First-principles data

| Crystal | Space group | Case | Functional | Estimated ΔE_Stokes(Ce³⁺) [eV] | Estimated PL linewidth of each Ce(III) doublet component at T = 300 K [meV] |
|---|---|---|---|---|---|
| SrLaAlGeN4 | I-4 | site: Sr | an estimate of Ce³⁺'s light (PBEsol ΔSCF and a learned potential's force constants) | 0.40 | 253 |